Computed values

crystal, symmetry, case, functional, atomic volume [Å³ per atom], measured
AgI, P321, -, r²SCAN, 32.7, AgI (P6mm): volume = 34.45 Å³/atom (diffraction)
Ca2CuFeN2, P42/mcm, -, HSE, 15.7, -
GeSi₇, R3m, -, GGA-PBEsol, 20.4, -
Re₂O₄Cl₅, P1, -, r2SCAN+rVV10, 21.6, volume = 22.82 Å³/atom (diffraction)
RhBe2, I4/mmm, -, GGA-PBE, 10.0, -
PdCoMnTi, F4̄3m, -, r²SCAN, 14.1, -
Nb₂MgN₄, Pm, -, r²SCAN, 12.2, -
Hf2S2TeSe, P3m1, 4 + 4 superlattice, PBE+D3(BJ), 23.9, -
LiYIn2, Fm-3m, -, r²SCAN, 23.6, -
Sn₃Ti₅O, P6₃/mcm, -, r²SCAN, 16.6, -
Lu₃O₆B, P2₁/m, -, GGA-PBE, 13.0, -
RhSe₃, C2/m, -, r2SCAN+D4, 21.6, -
CoK₂H₅, Immm, -, r²SCAN, 13.9, -
NiB, Cmcm, +1% biaxial strain in the (001) plane, rev-vdW-DF2, 8.1, unstrained NiB (Cmcm): volume = 8.02 Å³/atom (diffraction)
2H-TaSe₂, -, -, optB86b-vdW, 21.8, volume = 21.58 Å³/atom (diffraction)
MoO₃·H₂O, P2₁, no spin, r2SCAN+rVV10, 10.7, -
AlGa₂N₃, P3m1, +2% biaxial strain in the (0001) plane, GGA-PBEsol, 11.4, -
Hf₂La₃N₆, I4/mmm, -, GGA-PBEsol, 15.6, -
V₇O₁₅, P1, -, HSE, 14.4, -
Cu₂La₃, P4/mbm, -, r²SCAN, 26.9, -
GeO2, I41/amd, -, GGA-PBEsol, 10.5, GeO2 (P42/mnm): volume = 9.26 Å³/atom (diffraction)
Na3CeF7, Cm, -, r²SCAN, 14.9, -
AlZrHf₂N, Cmcm, -, r²SCAN, 16.9, -
Heusler AlRu₂Nb, -, at 12 GPa, GGA-PBEsol, 13.7, AlRu2Nb (Fm-3m) at ambient pressure: volume = 14.43 Å³/atom (diffraction)